First-principles data

formula, space group, system, measured, functional, remark, result
intermetallic Mn₂IrPt₂Al₂, "I4/mmm, No. 139", -, -, r²SCAN, -, magnetic moment per atom 0.00 Bohr magnetons per atom
Ba₂AgP₂O₈, "C2/m, No. 12", -, -, HSE06, -, site magnetic moment (max.) 0.52 μ_B; magnetization 0.00 T; energy by which FM order is favored over the best competing order -21 meV per magnetic atom
rutile germania, -, -, Debye temperature 870 K (tetragonal), PBEsol, -, elastic Debye temperature θD 727.7 K
AlB2-type hafnium diboride, -, external pressure of 5 GPa, HfB2 (P6/mmm) at ambient pressure: volume 9.90 Å³/atom (diffraction), r²SCAN, -, atomic volume 9.7 A^3/atom
GdOBr, P4/nmm, -, -, r²SCAN+rVV10, -, energy of exfoliation 18.7 meV/Å²
BaRuO₃ (barium ruthenate), "Cmcm, No. 63", -, -, r²SCAN+rVV10, -, volumetric mass density 7.19 g/cm3; formation energy with respect to competing phases 119 meV per atom; cohesive energy Ec 5.49 eV/atom
thallium lead indium sulfide (TlPb₂InS₄), "Cmmm, No. 65", -, -, HSE06, -, calculated Eg 0.69 eV
post-titanite CaGe₂O₅, -, -, -, r²SCAN, -, high-frequency dielectric constant ε∞ 3.65; lowest zone-center optical phonon frequency 122 cm^-1; max. Gamma-point phonon frequency (incl. LO/TO splitting) 793 cm^-1
body-centered cubic gold, -, -, -, r²SCAN, -, mean magnitude of the group velocity on the Fermi surface 14.97 10⁵ m/s
Ga2AlP2N, Cm, -, -, PBEsol, -, volumetric mass density 4.007 g/cm3; mean nearest-neighbour distance 2.077 Å; unit-cell edge length a 12.03 Å; b-axis length 3.626 Å; length of lattice vector c 5.071 Å; lattice angle β of the conventional cell 114.7 °
SrBr₂ (strontium bromide), "Pbca, No. 61", -, -, "r²SCAN+U ΔSCF, scaled to measurement", -, est. lowest Eu(II) 4f-to-5d transition energy in absorption 3.14 eV
CaAl2Ge2, P-3m1, -, "volume 21.68 Å³/atom (293 K, diffraction)", r²SCAN, -, atomic volume 21.5 A^3/atom
VCl2, Fd-3m, -, VCl2 (P-3m1): formation enthalpy -452 kJ/mol (298 K), r²SCAN+U+rVV10, -, formation energy per atom -1.62 eV/atom
scandium yttrium nitride (ScYN₂), "P4/nmm, No. 129", -, -, PBEsol, without LO-TO splitting, highest optical phonon frequency at Γ 612 cm^-1
niobium ruthenium antimonide (NbRuSb), "F-43m, No. 216", -, -, HSE06+D3, -, formation energy per atom -0.66 eV/atom
sodium silver rhodium fluoride (NaAg₂RhF₆), "Fm-3m, No. 225", -, -, r²SCAN, -, atomic volume 13.6 A^3/atom
Th2S3-type titanium sesquioxide, -, -, "Ti2O3 (R-3c): density 4.59 g/cm³, cohesive energy 6.641 eV per atom (heats of formation)", PBE, -, volumetric mass density 5.15 g/cm3; formation energy with respect to competing phases 57 meV per atom; cohesive energy Ec 6.82 eV/atom; electronic DOS g(EF) 0.43 per eV per atom
cadmium lead oxide (CdPbO₃), "R-3c, No. 167", -, -, PBEsol, -, frequency of the lowest Γ-point optical mode (negative values denote imaginary frequencies) -168.8 cm^-1
cesium potassium gold oxide (CsK₂AuO₂), "Pnma, No. 62", -, -, r²SCAN, -, volumetric mass density 5.12 g/cm3; formation energy with respect to competing phases -10 meV per atom; cohesive energy Ec 3.08 eV/atom
Ge₄Te₃I₂, "Cm, No. 8", -, -, "r²SCAN, averaged at 300 K", -, direction-averaged hole mass 0.30 m_e
tetragonal silver(I) iodide, -, -, "AgI (zinc blende, F-43m): electronic permittivity 4.72", r²SCAN, -, high-frequency dielectric constant ε∞ 5.10
GaBi₂Se₄Cl, "C2/m, No. 12", -, -, r²SCAN, -, volumetric mass density 6.56 g/cm3; formation energy with respect to competing phases 64 meV per atom; cohesive energy Ec 2.94 eV/atom
LiZnN, F-43m, -, "formation enthalpy -137 kJ/mol (powder, high-temperature oxide melt drop solution calorimetry)", WC, -, formation energy per atom -0.31 eV/atom
YSi₂ (yttrium disilicide), "R-3m, No. 166", -, -, PBEsol, doubtful, "bare in-plane plasma frequency ωp,ab 4.813 eV"
calcium ruthenium germanide (CaRu₂Ge₂), "I4/mmm, No. 139", -, -, PBE, -, volumetric mass density 6.98 g/cm3; formation energy with respect to competing phases -123 meV per atom; cohesive energy Ec 5.07 eV/atom; electronic DOS g(EF) 0.46 per eV per atom
CdZnS2, P-4m2, "+2.4% biaxial strain in the (001) plane, other dimensions held", -, RPBE, -, frequency of the lowest Γ-point optical mode (negative values denote imaginary frequencies) 70.93 cm^-1
potassium titanium molybdenum oxide (K₂TiMoO₆), "R3m, No. 160", -, -, r²SCAN, -, atomic volume 12.4 A^3/atom
tetragonal rutile stannic oxide, -, -, "band gap 3.6 eV (300 K, optical)", GW (G₀W₀@PBE), -, calculated Eg 2.29 eV
OsPS, "P2₁/c, No. 14", -, -, HSE06, -, calculated smallest valence-to-conduction band separation at the same k-point 2.06 eV
BeSO₄ (beryllium sulphate), "I-4, No. 82", -1.2% (001) biaxial strain, unstrained BeSO4 (I-4): volume 11.59 Å³/atom (diffraction), PBEsol, -, atomic volume 11.6 A^3/atom
BaPtSe3, P63/mmc, -, -, r²SCAN, -, volumetric mass density 7.00 g/cm3; formation energy with respect to competing phases 126 meV per atom; cohesive energy Ec 4.16 eV/atom
Rb3TaTe4, P-421c, -, -, PBE, -, magnetic moment per atom 0.00 Bohr magnetons per atom